## La$_{2}$Fe$_{2}$O$_{3}$Te$_{2}$ in I4/mmm, no. 139
HSE06 results
calculated electronic band gap: 2.3 eV

## zinc selenide (ZnSe), -1.6% uniaxial strain along [001]
PW91 results
calculated direct band gap: 1.294 eV
observed: unstrained ZnSe (F-43m): band gap 2.6 eV (300 K)

## FeVF$_{8}$ in C2/m, no. 12
r2SCAN+rVV10 results
largest atomic magnetic moment: 3.98 μ_B
net magnetization: 0.00 T
energy advantage of parallel spin alignment over the best alternative arrangement: -129 meV per magnetic atom

## NpTc$_{2}$Al in Fm$\bar{3}$m, no. 225
r2SCAN results
E$_{f}$: -0.3 eV per atom

## Na$_{3}$NiCoMnO$_{6}$ in Cm, no. 8
a test of r2SCAN+U's magnetic order (no splitting calculated) results
HSE06 mean altermagnetic band splitting: 0.000 eV

## LaPtGe in Pnma, no. 62, no spin
r2SCAN results
density: 10.31 g cm⁻³
cohesive energy (E$_{coh}$): 5.64 eV per atom
electronic DOS g(E$_{F}$): 0.758 per eV per atom

## La3InB in Pm-3m
r2SCAN+rVV10 results
net magnetization: 0.0 Bohr magnetons per atom

## CaNi$_{3}$B$_{2}$ in P6$_{2}$22, no. 180
PBE results
net magnetization: 0.0 Bohr magnetons per atom

## NaReF$_{6}$ in Fm$\bar{3}$m, no. 225
r2SCAN results
density: 3.72 g cm⁻³
ΔE vs. competing phases: -28 meV/atom
cohesive energy (E$_{coh}$): 4.32 eV per atom

## CsCl-type LaIn in Pm-3m
r2SCAN results
E$_{f}$: -0.6 eV per atom

## HfMoC in P3m1
revPBE results
E$_{f}$: -0.5 eV per atom

## Heusler TaNi$_{2}$Ga
PBEsol results
volume: 13 Å³/atom
observed: volume 13.05 Å³/atom (diffraction)